First-principles data

- neodymium arsenate (NdAsO₄) (space group I4₁/a): r²SCAN vibrational free energy (50 K) 72 meV/atom, vibrational free energy (100 K) 71 meV/atom, vibrational free energy (200 K) 62 meV/atom, vibrational free energy (298 K) 45 meV/atom, vibrational free energy (600 K) -39 meV/atom, vibrational free energy (1000 K) -205 meV/atom
- CaGa₂O(BO₃)₂ (space group R32): r²SCAN shifted to the HSE06 gap onset of direct absorption at 1 per μm 5.85 eV, calculated onset above band gap 0.09 eV, onset of direct absorption at 10 per μm 7.32 eV, direct absorption at 589 nm 0.00 per μm, efficiency of an ideal solar cell 0.5 μm thick by direct absorption 0.0 %
- La₃In₅O₁₂ (space group Ia3̄d): Boltzmann equation in r²SCAN share of the lattice thermal conductivity that is tunnelling between modes at 300 K by the Boltzmann equation in r2SCAN 18.29 %, ratio of the best direction's lattice thermal conductivity to the worst's at 300 K by the Boltzmann equation in r2SCAN 1.00, lattice thermal conductivity in its worst direction at 300 K by the Boltzmann equation in r2SCAN 4.19 W/(m K), mean width of the phonons, as a share of their frequency, at 300 K by the Boltzmann equation in r2SCAN 2.49 %, mean lattice thermal conductivity at 300 K by the Boltzmann equation in r2SCAN 4.19 W/(m K), mean lattice thermal conductivity in r2SCAN at 300 K in grains of 20 nm 1.72 W/(m K)
- SI2O6 (space group C2/c): r²SCAN+rVV10 field gradient Vzz (S) 0.72 ×10²¹ V/m², field gradient's asymmetry (S) 0.75, quadrupole coupling size (S) 1.20 MHz, highest NQR line (S) 0.657 MHz, field gradient Vzz (I) -190 ×10²¹ V/m², field gradient's asymmetry (I) 0.16
- FeCo4Ir (space group P4/mmm): r²SCAN nearest neighbours (Co–Co) 2.44 Å, nearest neighbours (Fe–Co) 2.46 Å, nearest neighbours (Co–Ir) 2.57 Å
- NdMoO₄Br (space group P1̄), V(Br), site 2i at 0.24 0.03 0.48, in the growth that favours it most: r²SCAN with HSE06 band edges (remark: further charges may be stable) formation energy with Fermi level in mid gap 0.23 eV
- ordered Mg₀.₈Hg₀.₂S (space group Cmc2₁): r²SCANh static dielectric constant 7.8
- Rb₂Hg₃ZnF₁₂ (space group R3̄m): HSE sizes of the largest moments within atomic spheres (Hg) 0.20 μB, sizes of the largest moments within atomic spheres (F) 0.12 μB
- CaPd₄Zn₂Al (space group R3̄m): r²SCAN field gradient Vzz (Ca) -2.71 ×10²¹ V/m², field gradient's asymmetry (Ca) 0.00, quadrupole coupling size (Ca) 2.67 MHz, highest NQR line (Ca) 0.572 MHz, field gradient Vzz (Zn) 4.17 ×10²¹ V/m², field gradient's asymmetry (Zn) 0.00
- TlPuBr₆ (space group R3̄): r²SCAN+rVV10 shifted to the HSE06 gap refractive index at long wavelengths 2.39, electronic permittivity 5.71, refractive index at 589 nm 2.38, birefringence at long wavelengths 0.114, birefringence at 589 nm 0.412, onset of direct absorption at 1 per μm 1.48 eV
- cesium uranate (Cs₂UO₄) (space group I4/mmm), at 300 K: r²SCAN median free path (heat carriers) 12 nm, median speed (heat carriers) 2.1 km/s, median lifetime (heat carriers) 7.2 ps
- CuInAl4S8 (space group R3m): r²SCAN mean on site force constant (Cu) 68 N/m, mean on site force constant (In) 167 N/m, mean on site force constant (Al) 141 N/m, mean on site force constant (S) 153 N/m
- Pd₂Cu₃Ga₈ (space group Cmmm): r²SCAN plasma frequency 6.62 eV, rms Fermi velocity 9.39 ×10⁵ m/s, resistivity times mean free path 11.2 ×10⁻¹⁶ Ω m², lowest plasma frequency 5.77 eV, highest plasma frequency 7.19 eV, resistivity times mean free path along best axis 9.66 ×10⁻¹⁶ Ω m²
- α-quartz silica, Mg(Si)-Mg(Si) complex: PBE0 (remark: Mg_Si–Mg_Si(-3) may not be converged; Mg_Si–Mg_Si(-4) may not be converged; Mg_Si–Mg_Si can rearrange into a lower defect) transition level above valence band (-3/-4) 5.59 eV
- CuGePS (space group R3m): r²SCAN electron-phonon coupling λ with 0.1 holes per atom in r2SCAN 0.14, logarithmic mean energy of the phonons that couple with 0.1 holes per atom in r2SCAN 16.7 meV, superconducting temperature by anisotropic theory with 0.1 holes per atom in r2SCAN 0.0 K, superconducting temperature with 0.1 holes per atom in r2SCAN 0.0 K
- Sr₂MgBiSb (space group Cmc2₁), La(Sr), site 4a at 0 0.03 0, in the growth that favours it most: r²SCAN+rVV10 with HSE06 band edges formation energy with Fermi level in mid gap 0.19 eV
- Ga₄Al₃PAs₆ (space group R3m): DFT-LDA (remark: doubtful: it includes the strain energy of another functional's geometry) formation energy -0.41 eV per atom
- La₁₁Co₄Ge₆ (space group C2/m): r²SCAN states at the Fermi level per eV per atom of its element (La 5d) 0.47, states at the Fermi level per eV per atom of its element (La 4f) 0.049, states at the Fermi level per eV per atom of its element (Co 3d) 0.51, states at the Fermi level per eV per atom of its element (Ge 4s) 0.005, states at the Fermi level per eV per atom of its element (Ge 4p) 0.19
- Mg3CdO4 (space group Cmmm): GGA-PBEsol mean electron effective mass 0.27 electron masses
- Ni₅CuZn₃ (space group P6̄2m): r²SCAN interband ε2 (3 eV) 9.5, interband ε2 (5 eV) 8.3
- Bi4Po3Se3 (space group Cm): r²SCAN+rVV10 cohesive energy 2.88 eV/atom, density 8.58 g/cm³, formation energy with spin-orbit coupling -0.222 eV/atom
- platinum(II) sulfide (PtS) (space group P4₂/mmc), Ptᵢ: r²SCAN with HSE06 band edges (remark: further charges may be stable) transition level above valence band (+2/+1) 0.46 eV, transition level below conduction band (+2/+1) 1.20 eV, transition level above valence band (+1/0) 1.06 eV, transition level below conduction band (+1/0) 0.59 eV
- stannite-type Cu₂HgSnS₄, Li(Hg), in the growth that favours it most: r²SCAN with HSE06 band edges formation energy with Fermi level in mid gap 0.29 eV
- Ba₂Fe₆O₁₁ (space group Pnnm): r²SCAN volume 13.9 Å³ per atom [lab value: volume 13.97 Å³/atom (diffraction)]